Calculated properties

Task: estimate the r2SCAN result for Na₄Np₃ZrS₈ (R3̄m, rhombohedral).
Answer: theoretical band gap 0.0 eV

Task: estimate the HSE06 result for ZrTeS (P3̄m1, trigonal).
Answer: theoretical band gap 0.0 eV

Task: estimate the r²SCAN+rVV10 result for C₈H₁₂BrN₃O₃S (P2₁, monoclinic).
Answer: theoretical band gap 3.0 eV

Task: estimate the HSE06 result for Na₂MgSnTe₄ (C2, monoclinic).
Answer: theoretical band gap 1.7 eV

Task: estimate the PBEsol result for VMo₃N₄ (P6̄m2, hexagonal).
Answer: theoretical band gap 0.0 eV

Q: What does HSE06 give for Y₅AsSe₄ (Immm, orthorhombic)?
A: The theoretical band gap is 0.0 eV.

Experiment gives TeO3 (R-3c) a band gap of 3.25 eV (VF3-type rhombohedral (phase I, beta-TeO3), powder).
Q: What does HSE06 give for beta-TeO₃?
A: The theoretical band gap is 3.0 eV.

When RbCuZrSe3 (Cmcm) is measured, the band gap is 0.95 eV (diffuse reflectance).
Task: estimate the r²SCAN0 result for RbCuZrSe3 (Cmcm).
Answer: theoretical band gap 1.9 eV

Q: What does TASK give for the (11-20) surface of ScInS2 (R-3m) (7.4 Å film)?
A: The theoretical band gap is 2.0 eV.

Q: What does HSE06 give for LaScMo₁₀ (I4/mmm, tetragonal)?
A: The theoretical band gap is 0.0 eV.

Q: What does HISS+SOC give for tetradymite-type Hf₂PTe₂ (R3̄m, rhombohedral)?
A: The theoretical band gap is 0.0 eV.

Task: estimate the r2SCAN result for CaMg₂OsH₈ (P3̄m1, trigonal).
Answer: theoretical band gap 3.4 eV

Task: estimate the HSE06 result for BaYCa₂Pt (P4/mmm, tetragonal).
Answer: theoretical band gap 0.0 eV

Q: What does GW (G0W0@r²SCAN) give for K₂ZnO₂ (Ibam, orthorhombic)?
A: The theoretical band gap is 4.5 eV.

Q: What does HSE06@PBE give for YAuO2 (P63/mmc) (+3% uniaxial strain along [11-20], other dimensions held)?
A: The theoretical band gap is 3.3 eV.

Task: estimate the HSE06 result for Sr₂ZrO₄ (Pbam, orthorhombic).
Answer: theoretical band gap 5.1 eV

Task: estimate the LDA+U result for NaBTiO₄ (I4̄, tetragonal).
Answer: theoretical band gap 4.4 eV

Q: What does r²SCAN+rVV10 give for La₇BBr₁₂ (R3̄, rhombohedral)?
A: The theoretical band gap is 0.2 eV.

Task: estimate the HSE06 result for Cu₆OF₁₁ (P1, triclinic).
Answer: theoretical band gap 2.0 eV

Q: What does HSE06 give for Co₃AuO₆ (C2/m, monoclinic)?
A: The theoretical band gap is 2.1 eV.

Q: What does r2SCAN give for CsLiBaP₂O₇ (P2₁/c, monoclinic)?
A: The theoretical band gap is 5.7 eV.

Experiment gives La2Ti2O7 (P21) a band gap of 3.8 eV (monoclinic perovskite).
Task: estimate the r²SCAN with spin-orbit coupling result for La₂Ti₂O₇ (P2₁, monoclinic) (on the r2SCAN structure).
Answer: theoretical band gap 3.3 eV

As measured, La2Se3 (I-43d) has a band gap of 2.3 eV.
Task: estimate the HSE06 result for La2Se3 (Pnma).
Answer: theoretical band gap 1.1 eV

Q: What does r²SCAN+rVV10 give for Rb6HgSe4 (P63mc)?
A: The theoretical band gap is 1.6 eV.